Within r2SCAN, trigonal Rb$_3$Gd(PO$_4$)$_2$ in P-3m1 is found to have an electron density of states mass of 25 m_e, an effective density of conduction states at 300 K of 3.1e+21 per cm³, a distance to the next conduction band of its spin of 0.07 eV, a distance to the conduction bottom of the other spin of 0.80 eV, a hole mass of 5.8 m_e and a hole density of states mass of 6.5 m_e.

tetragonal USbTe in P4/nmm was studied in WC, where its calculated band gap equals 0.0 eV. Experiment gives USbTe (P4/nmm) a band gap of 0 eV (a metal, no gap).

orthorhombic Rb$_2$LiVSe$_4$ in Fddd was studied in r²SCAN+rVV10, where its field gradient Vzz (Rb) equals 1.69 ×10²¹ V/m², its field gradient's asymmetry (Rb) equals 0.06, its quadrupole coupling size (Rb) equals 5.44 MHz, its highest NQR line (Rb) equals 2.72 MHz, its field gradient Vzz (Li) equals -0.051 ×10²¹ V/m² and its field gradient's asymmetry (Li) equals 0.41.

monoclinic Ba$_2$Ir$_2$Ga$_2$B in C2/m was studied in r2SCAN, where its colour CIELAB (L*) equals 70, its colour CIELAB (a*) equals -1, its colour CIELAB (b*) equals 0.00 and its colour CIELAB (C*) equals 1.